Simulation summary

formula, space group, functional, remark, result, measured
ZrB12(100) on a BaMg2P2(0001) substrate, -, r2SCAN+rVV10, this method failed a lab check: work of separation, separation work 1.58 J m⁻², -
scandium orthovanadate (ScVO4), P2/c, HSE06 hybrid DFT, -, computed energy band gap 3.37 eV, "ScVO4 (I41/amd): optical gap 3.49 eV (77 K, lowest band of the luminescence excitation spectrum)"